Calculated properties

When C2 Fe1 La1 in P41, no. 76 is calculated with DFT (r2SCAN), the elastic constant C11 is 237 GPa, the elastic constant C12 is 87.9 GPa, the elastic constant C13 is 68.2 GPa, the elastic constant C33 is 312 GPa, the elastic constant C44 is 76.5 GPa and the elastic constant C66 is 78.8 GPa.
We ran DFT (r2SCAN) on Ga1 La1 Mg1 Y1 in F-43m, no. 216 and found that its elastic constant C11 is 71.6 GPa, its elastic constant C12 is 38.9 GPa and its elastic constant C44 is 48.3 GPa.
When Ca1 Ge2 Pd3 in P6/mmm, no. 191 is calculated with DFT (r2SCAN), the elastic constant C11 is 158 GPa, the elastic constant C12 is 79.0 GPa, the elastic constant C13 is 90.5 GPa, the elastic constant C33 is 245 GPa and the elastic constant C44 is 48.2 GPa.
We ran r²SCAN+rVV10 on Sr2P2S6·10H2O in P-1, no. 2 and found that its elastic constant C24 is 0.3 GPa, its elastic constant C25 is -2.1 GPa, its elastic constant C26 is 0.2 GPa, its elastic constant C34 is -1.8 GPa, its elastic constant C35 is -7.7 GPa and its elastic constant C36 is 1.2 GPa.
When Ag1 Au2 Cu2 Pd2 in C2/m, no. 12 is calculated with DFT (r2SCAN), the elastic constant C46 is -10.2 GPa.
When Ag2VO2(AsO4) in P-1 is calculated with DFT (r2SCAN), the elastic constant C24 is -8.1 GPa, the elastic constant C25 is 8.9 GPa, the elastic constant C26 is -9.0 GPa, the elastic constant C34 is -11.3 GPa, the elastic constant C35 is 5.4 GPa and the elastic constant C36 is -12.4 GPa.
We ran DFT (r2SCAN) on Ti2S3 in P21/m and found that its elastic constant C44 is 64.7 GPa, its elastic constant C55 is 50.4 GPa, its elastic constant C66 is 45.4 GPa, its elastic constant C15 is 0.6 GPa, its elastic constant C25 is 10.6 GPa and its elastic constant C35 is 27.0 GPa.
We ran r²SCAN+U on Mn1 O6 Pt3 in Cmmm, no. 65 and found that its elastic constant C44 is 37.0 GPa, its elastic constant C55 is 62.9 GPa and its elastic constant C66 is 120 GPa.
We ran DFT (r2SCAN) on Ca4 O9 Ta2 in P63/m, no. 176 and found that its elastic constant C11 is 222 GPa, its elastic constant C12 is 105 GPa, its elastic constant C13 is 59.4 GPa, its elastic constant C33 is 132 GPa and its elastic constant C44 is 46.2 GPa.
When ZnZr4S8 in R-3m is calculated with DFT (r2SCAN), the elastic constant C11 is 133 GPa, the elastic constant C12 is 39.3 GPa, the elastic constant C13 is 14.8 GPa, the elastic constant C33 is 55.6 GPa, the elastic constant C44 is 12.1 GPa and the elastic constant C14 is 1.0 GPa.
When As2 O9 Te2 in Cc, no. 9 is calculated with DFT (r2SCAN), the elastic constant C11 is 131 GPa, the elastic constant C12 is 43.6 GPa, the elastic constant C13 is 24.9 GPa, the elastic constant C22 is 90.8 GPa, the elastic constant C23 is 34.9 GPa and the elastic constant C33 is 63.8 GPa.
We ran DFT (r2SCAN) on LuNi2B2C in I4/mmm and found that its elastic constant C11 is 305 GPa, its elastic constant C12 is 173 GPa, its elastic constant C13 is 135 GPa, its elastic constant C33 is 337 GPa, its elastic constant C44 is 61.8 GPa and its elastic constant C66 is 155 GPa. Measurements on LuNi2B2C (I4/mmm) find a C11 of 293.9 GPa (77 K, ultrasonic phase method), a C12 of 163.4 GPa (77 K, ultrasonic phase method), a C33 of 306.8 GPa (77 K, ultrasonic phase method), a C44 of 59.7 GPa (77 K, ultrasonic phase method) and a C66 of 157.1 GPa (77 K, ultrasonic phase method).
We ran DFT (r2SCAN) on O2 Zr1 in Pnma, no. 62 and found that its elastic constant C11 is 315 GPa, its elastic constant C12 is 55.0 GPa, its elastic constant C13 is 101 GPa, its elastic constant C22 is 293 GPa, its elastic constant C23 is 135 GPa and its elastic constant C33 is 245 GPa.
We ran DFT (r2SCAN) on Ag2(NH3)(N5)2 in P21/c and found that its elastic constant C11 is 50.2 GPa, its elastic constant C12 is 30.0 GPa, its elastic constant C13 is 19.5 GPa, its elastic constant C22 is 37.1 GPa, its elastic constant C23 is 15.8 GPa and its elastic constant C33 is 20.5 GPa.
We ran DFT (r2SCAN) on Cu1 Mg1 Sc2 in P4/mmm, no. 123 and found that its elastic constant C11 is 118 GPa, its elastic constant C12 is 34.2 GPa, its elastic constant C13 is 50.3 GPa, its elastic constant C33 is 74.1 GPa, its elastic constant C44 is 56.2 GPa and its elastic constant C66 is 28.1 GPa.
When C9H10BrNO4S in P-1 is calculated with r²SCAN+rVV10, the elastic constant C45 is -2.2 GPa, the elastic constant C46 is 4.0 GPa and the elastic constant C56 is -1.2 GPa.
We ran DFT (r2SCAN) on Al2 B2 Cr3 in Cmmm, no. 65 and found that its elastic constant C11 is 360 GPa, its elastic constant C12 is 102 GPa, its elastic constant C13 is 66.7 GPa, its elastic constant C22 is 236 GPa, its elastic constant C23 is 100 GPa and its elastic constant C33 is 311 GPa.
We ran DFT (r2SCAN) on C1 O7 Sc2 Si1 in P-1, no. 2 and found that its elastic constant C11 is 314 GPa, its elastic constant C12 is 110 GPa, its elastic constant C13 is 73.0 GPa, its elastic constant C22 is 240 GPa, its elastic constant C23 is 105 GPa and its elastic constant C33 is 259 GPa.
We ran DFT (r2SCAN) on Ag3 Cu1 Sc2 in P4mm, no. 99 and found that its elastic constant C11 is 126 GPa, its elastic constant C12 is 95.8 GPa, its elastic constant C13 is 75.9 GPa, its elastic constant C33 is 170 GPa, its elastic constant C44 is 47.5 GPa and its elastic constant C66 is 84.9 GPa.
When Ni1 Sc2 Si3 in Fmmm, no. 69 is calculated with DFT (r2SCAN), the elastic constant C44 is 86.8 GPa, the elastic constant C55 is 65.2 GPa and the elastic constant C66 is 65.0 GPa.
When B3 Mo2 in Cmcm, no. 63 is calculated with DFT (r2SCAN), the elastic constant C11 is 455 GPa, the elastic constant C12 is 241 GPa, the elastic constant C13 is 229 GPa, the elastic constant C22 is 541 GPa, the elastic constant C23 is 172 GPa and the elastic constant C33 is 593 GPa.
When Ca1 In1 Pt1 Sn1 in Amm2, no. 38 is calculated with DFT (r2SCAN), the elastic constant C44 is 34.0 GPa, the elastic constant C55 is 44.2 GPa and the elastic constant C66 is 65.5 GPa.
When SrAgAl6 in P4/mmm is calculated with DFT (r2SCAN), the elastic constant C11 is 110 GPa, the elastic constant C12 is 19.3 GPa, the elastic constant C13 is 62.4 GPa, the elastic constant C33 is 110 GPa, the elastic constant C44 is 42.7 GPa and the elastic constant C66 is 28.5 GPa.
We ran DFT (r2SCAN) on Ru2 Si2 Th1 in I4/mmm, no. 139 and found that its elastic constant C11 is 301 GPa, its elastic constant C12 is 155 GPa, its elastic constant C13 is 104 GPa, its elastic constant C33 is 259 GPa, its elastic constant C44 is 95.7 GPa and its elastic constant C66 is 137 GPa.